beta-GaS (space group P63/mmc) was studied in rVV10, where its volume equals 22.3 Å3/atom. When it is measured, the volume is 21.57 Å³/atom (diffraction).
InGa4P2As3 (space group Imm2, orthorhombic) (-1% [010] uniaxial strain) was studied in r2SCAN, where its volume equals 22.6 Å3/atom.